DFT results

cubic Ni3Ir [Pm-3m] was studied in PBEsol+DMFT, where its electronic heat capacity coefficient γ equals 21.808 mJ/(mol K²).

WRh2 [Immm] was studied in PBEsol+DMFT, where its electronic heat capacity coefficient γ equals 7.266 mJ/(mol K²).

The (110) surface of cubic PtRhGe [F-43m] (film thickness 4.1 Å) was studied in PBEsol+DMFT, where its electronic heat capacity coefficient γ equals 8.784 mJ/(mol K²).

L12 Ni3Sn [Pm-3m] was studied in PBEsol+DMFT, where its electronic heat capacity coefficient γ equals 9.168 mJ/(mol K²). When Ni3Sn (P63/mmc) is measured, the Sommerfeld coefficient is 9 mJ/(mol K²) (from the heat capacity, on a polycrystal).